* Na$_{3}$ReO$_{4}$(OH)$_{2}$ (P2$_{1}$/m, monoclinic): r²SCAN calculated minimum direct band gap with spin-orbit coupling 3.18 eV
* Tl$_{4}$ZrS$_{4}$ (P$\bar{1}$, triclinic): r2SCAN+rVV10 calculated minimum direct band gap with spin-orbit coupling 1.73 eV
* Cs$_{8}$Sb$_{2}$S (Immm, orthorhombic): r2SCAN+rVV10 calculated minimum direct band gap with spin-orbit coupling 0.92 eV
* K$_{3}$Sr$_{2}$SbO$_{6}$ (C2/m, monoclinic): r²SCAN calculated minimum direct band gap with spin-orbit coupling 3.00 eV
* NaBiSe$_{2}$ (R$\bar{3}$m, rhombohedral): r2SCAN+rVV10 calculated minimum direct band gap with spin-orbit coupling 0.97 eV
* BaHfN$_{2}$ (P4/nmm, tetragonal): r²SCAN calculated minimum direct band gap with spin-orbit coupling 1.60 eV [experiment: smallest direct gap = 2.18 eV (298 K, diffuse reflectance)]
* Mg2TaPt3Sb3 (Cc): r²SCAN calculated minimum direct band gap with spin-orbit coupling 0.15 eV
* TaNbO$_{5}$ (Cc, monoclinic): r²SCAN calculated minimum direct band gap with spin-orbit coupling 3.31 eV
* CsK$_{3}$Tl$_{2}$Br$_{6}$ (C2/m, monoclinic): r2SCAN+rVV10 calculated minimum direct band gap with spin-orbit coupling 3.75 eV
* TiSnTe$_{6}$ (C2/m, monoclinic): r2SCAN+rVV10 calculated minimum direct band gap with spin-orbit coupling 0.45 eV
* Pb2MgSnCl8 (P2/m): r2SCAN+rVV10 calculated minimum direct band gap with spin-orbit coupling 2.97 eV
* Pb$_{3}$(IO$_{3}$)$_{2}$Cl$_{4}$ (C2/c, monoclinic): r²SCAN calculated minimum direct band gap with spin-orbit coupling 3.41 eV
* BiTaO$_{4}$ (Pnc2, orthorhombic): r²SCAN calculated minimum direct band gap with spin-orbit coupling 3.25 eV [experiment: BiTaO4 (P-1): band gap = 2.77 eV (powder, UV-visible diffuse reflectance)]
* Cd$_{4}$TeSe$_{3}$ (P$\bar{4}$3m, cubic): r2SCAN+rVV10 calculated minimum direct band gap with spin-orbit coupling 0.77 eV
* BaAcGa$_{3}$O$_{7}$ (Cmm2, orthorhombic): r²SCAN calculated minimum direct band gap with spin-orbit coupling 3.79 eV
* Ba$_{2}$Re$_{6}$S$_{11}$ (R$\bar{3}$c, rhombohedral): r²SCAN calculated minimum direct band gap with spin-orbit coupling 1.48 eV